DFT results

Within r2SCAN meta-GGA, CaPd4ZnGa2 [No. 166] is found to have a mean atomic volume of 16.8 Å³ per atom.
Within r2SCAN meta-GGA, Cr23C6-type Co20Al3B6 is found to have a mean atomic volume of 9.7 Å³ per atom.
Within r2SCAN+rVV10, thallium(I) metaphosphate [No. 62] is found to have a mean atomic volume of 15.9 Å³ per atom.
CsYTl2I6 [No. 146] was studied in GGA-PBEsol, where its mean atomic volume equals 47.5 Å³ per atom.
Ga8Si [No. 51] was studied in r2SCAN meta-GGA, where its mean atomic volume equals 18.3 Å³ per atom.
A15 Mo3Ge was studied in r2SCAN meta-GGA, where its mean atomic volume equals 15.1 Å³ per atom.
beta-diindium trisulfide was studied in r2SCAN meta-GGA, where its mean atomic volume equals 24.1 Å³ per atom. In the lab, it shows a volume of 23.49 Å³/atom (293 K, diffraction).
Within PET-OMAD-S (machine-learned potential), B3 magnesium selenide (-1.2% biaxial strain in the (001) plane) is found to have a mean atomic volume of 26.0 Å³ per atom.
NbGeSb [No. 129] was studied in r2SCAN meta-GGA, where its mean atomic volume equals 19.1 Å³ per atom.
Nb2PdS6 [C2/m] was studied in r2SCAN+rVV10, where its mean atomic volume equals 19.5 Å³ per atom.
Hf4Fe3Zn [No. 123] was studied in vdW-DF-cx, where its mean atomic volume equals 15.6 Å³ per atom.
Within r2SCAN meta-GGA, La2Pd12Si7 [No. 147] is found to have a mean atomic volume of 16.2 Å³ per atom.
Pt2Cd [No. 164] was studied in DFT-LDA, where its mean atomic volume equals 15.7 Å³ per atom.
Within r2SCAN+rVV10, KCdZnBr5 [No. 15] is found to have a mean atomic volume of 30.8 Å³ per atom.
Sn4AsTe2Se [No. 10] was studied in r2SCAN+rVV10, where its mean atomic volume equals 28.0 Å³ per atom.
Pd6GaSn [No. 123] was studied in r2SCAN meta-GGA, where its mean atomic volume equals 15.3 Å³ per atom.
Within r2SCAN meta-GGA, CdHgSe2 [No. 8] is found to have a mean atomic volume of 29.3 Å³ per atom.
CuCdZnF6 [No. 163] was studied in r2SCAN meta-GGA, where its mean atomic volume equals 12.7 Å³ per atom.
CdZn5 [No. 189] was studied in BEEF-vdW, where its mean atomic volume equals 17.2 Å³ per atom.
C12H6Te6 [No. 15] was studied in r2SCAN+D3(BJ), where its mean atomic volume equals 17.7 Å³ per atom.
Ba2CoOsO6 [No. 123] (P4/mmm order with 33% unlike pairs) was studied in GGA-PBEsol, where its mean atomic volume equals 12.6 Å³ per atom.
Within r2SCAN50+SOC, SnGeSi6 [Pm] is found to have a mean atomic volume of 21.5 Å³ per atom.
Within PET-OMat-S (machine-learned potential), Sr2AuZn [No. 160] is found to have a mean atomic volume of 35.5 Å³ per atom.
Within HSE06+D3, K3Cr2P3S12 [No. 14] (remark: it relaxed far from the starting structure) is found to have a mean atomic volume of 24.4 Å³ per atom. In the lab, it shows a volume of 25.68 Å³/atom (diffraction).
Within r2SCAN+rVV10, monoclinic zinc diarsenide is found to have a mean atomic volume of 22.9 Å³ per atom. When ZnAs2 (P21/c) is measured, the volume is 23.29 Å³/atom (diffraction).
cubic dimagnesium silicide (-1.5% biaxial strain in the (110) plane) was studied in PET-OMAD-S (machine-learned potential), where its mean atomic volume equals 20.6 Å³ per atom. When unstrained Mg2Si (Fm-3m) is measured, the volume is 21.22 Å³/atom (diffraction).
Hf6NiGa2 [No. 189] was studied in PET-OMat-S (machine-learned potential), where its mean atomic volume equals 19.4 Å³ per atom.
PtC10N2H10Cl2 [No. 2] was studied in r2SCAN+rVV10, where its mean atomic volume equals 11.0 Å³ per atom. In the lab, it shows a volume of 11.38 Å³/atom (100 K, diffraction).
Ti6RhP2 [P-62m] was studied in r2SCAN meta-GGA, where its mean atomic volume equals 15.2 Å³ per atom.
Within r2SCAN+D3, monoclinic dilithium carbonate is found to have a mean atomic volume of 9.4 Å³ per atom. Measurements on it find a volume of 9.74 Å³/atom (diffraction).
Within DFT-LDA, CuInSn [No. 186] is found to have a mean atomic volume of 20.6 Å³ per atom.
Ho2(CO3)(OH)4 [P21/c] was studied in r2SCAN+rVV10, where its mean atomic volume equals 9.9 Å³ per atom.